Simulation summary

crystal; space group; system; measured; method; remark; result
Cs3Bi2; C2/c; -; -; r2SCAN+rVV10; -; absorptive part ε2 of the interband dielectric function averaged from 800 to 2500 nm 2.1
Hf3NbB4; Amm2; -; -; r2SCAN; -; "imaginary dielectric function ε2 (interband only) at 3 eV 12; imaginary dielectric function ε2 (interband only) at 5 eV 10"
Cs2Ba2PuO6; C2/m; -; -; r2SCAN shifted to the HSE06 gap; -; "long-wavelength index of refraction 1.84; high-frequency relative permittivity 3.38; index of refraction at 589 nm 1.89; long-wavelength birefringence 0.078; optical anisotropy Δn (589 nm) 0.092; optical absorption edge at 1 μm⁻¹ (direct transitions only) 2.67 eV"
La4AuC; C2/c; -; -; r2SCAN; -; "main component Vzz of the EFG tensor at C -0.77 ×10²¹ V/m²; EFG asymmetry (C) 0.13"
Zr4BN2; Cmcm; -; -; r2SCAN; -; "shear modulus of elasticity 118 GPa; Young's modulus 296 GPa"
Mg3Rh2ZnIn3; P-62m; -; -; r2SCAN; -; "5p-projected electron count per In site in the occupied bands 2.7; barycentre of the filled part of the In 5p band referenced to the Fermi energy -3.27 eV"
Ta2O5; Cmmm; -; Ta2O5 (Pmmm): volume 12.73 Å³/atom (diffraction); HSE06; -; atomic volume 13.7 Å3/atom
Cr2TiS4; C2/m; -; -; r2SCAN; -; "shear modulus of elasticity 55 GPa; Young's modulus 133 GPa"
Mg2Pb2SeTe3; P-4m2; -; -; HLE16; -; directionally averaged hole effective mass (harmonic mean) 1.527 m0
Ba2Ag5In4; Fmmm; -; -; r2SCAN; -; calculated band gap 0.00 eV
La4MnSn8; Pmm2; -; -; r2SCAN; -; atomic volume 28.9 Å3/atom
bixbyite In2O3; Ia-3; Sr on In's site, site 8a at 0 0 0; -; DD-RSH-CAM; further charges may be stable; "zero-phonon line (ZPL) for electron capture at q = 0 1.99 eV; reorganization energy for electron capture by the q = 0 defect 1.40 eV; avg. phonon energy (e⁻ capture at q = 0) 44 meV; lower bound on the HR factor for electron capture at charge 0 31.9; classical energy barrier to non-radiative electron capture by the defect in charge state 0 0.06 eV"
Pd6PtZn; Fm-3m; -; -; r2SCAN; -; "real permittivity ε′ at 633 nm -15; optical dielectric constant (imaginary part, 633 nm) 14"
CoCrPaO6; P-1; -; -; r2SCAN+U; -; "chromium site moment 0.88 μ_B; protactinium site moment 0.04 μ_B"
AgMgF3; R-3c; conduction electrons; -; r2SCAN with spin–orbit coupling; -; "300 K Seebeck coefficient when doped to 1e+18 carriers per cubic centimeter -402 μV/K; 300 K Seebeck coefficient when doped to 1e+19 carriers per cubic centimeter -211 μV/K; 300 K Seebeck coefficient when doped to 1e+20 carriers per cubic centimeter -67 μV/K"
tetrataenite (FeNi); -; at a temperature of 300 K; -; r2SCAN; -; "median mean free path of heat carriers 21 nm; median group velocity of heat-carrying phonons 2.8 km s⁻¹; median lifetime of the phonons responsible for heat conduction 6.8 ps"
Hf4ZnGa; I422; -; -; PET-MAD-S 1.6 (machine-learned potential); -; "elastic stiffness coefficient c44 81.83 GPa; νH 0.267; speed of sound (longitudinal, polycrystalline) 3.883 km s⁻¹; aggregate shear-wave velocity VS 2.191 km s⁻¹; Debye temperature from elastic constants 269.9 K"
hexagonal La(0001)/Ag2SiS3(10-1); -; -; -; r2SCAN+rVV10; this method failed a lab check: work of separation; work per unit area to separate the interface into two free surfaces 2.08 J/m²
NbFe6Ge6; Immm; -; -; r2SCAN; -; bulk modulus B 146 GPa
TaNiGe; Pnma; (210) surface, ending in Ge over Ta; -; r2SCAN; -; outward shift δz of outer Ge atoms with respect to mid-slab 0.07 Å
PdGaS3; Pnnm; -; -; r2SCAN+rVV10; -; "volumetric mass density 4.41 g/cm3; energy relative to competing phases 49 meV per atom; atomisation energy per atom 3.90 eV per atom"
MgTiRhIn; F-43m; -; -; PBEsol; -; atomic volume 16.3 Å3/atom
C16H13N3O; Pc; -; -; r2SCAN with spin–orbit coupling; -; "spin splitting of the valence band 0.00 meV; conduction-band spin splitting 0.00 meV"
HfSiO4; I41/amd; Al on Si's site next to F on O's site; -; PBE0; "Al_Si–F_O(-2) has rearranged away from the named sites; the host may rearrange around Al_Si–F_O(-2)"; ε(0/2-) − Ev 6.80 eV
Cu2AlGaTe4; I-4; -; -; PBEsol; doubtful; electron effective mass 0.20 m0
Y4Au3Ge; Pmm2; -; -; r2SCAN; -; ρλ figure of merit along the worst transport axis 119 ×10⁻¹⁶ Ω m²
RbMn3Sb5; P6/mmm; -; -; r2SCAN+rVV10; -; "unsigned quadrupole coupling constant (QCC) of Mn 43.9 MHz; highest zero-field quadrupole resonance frequency of the Mn nuclei 13.1 MHz"
HfCuPb; Pnma; +2% equibiaxial strain in (100); -; PBEsol; -; "mean density of states in a window of roughly ±0.4 eV centred on EF 0.531 states/eV per atom; E_strain 7.076 meV per atom; average in-plane stress (tensile positive) 2.973 GPa"
CaZnGe; P63/mmc; (11-20) slab, t_film = 4.2 Å; -; HSE06; doubtful: it includes the strain energy of another functional's geometry; surface energy γ 0.98 J/m²
WMoIrAl; F-43m; -; -; PBEsol; -; bulk modulus B 273 GPa
ScRhPdCu; Pmmm; -; -; PBEsol; without LO-TO splitting; maximum zone-center phonon frequency (no LO-TO splitting) 247 cm-1
AuInI4; I-4; -; -; PBEsol+D3; -; calculated band gap 1.21 eV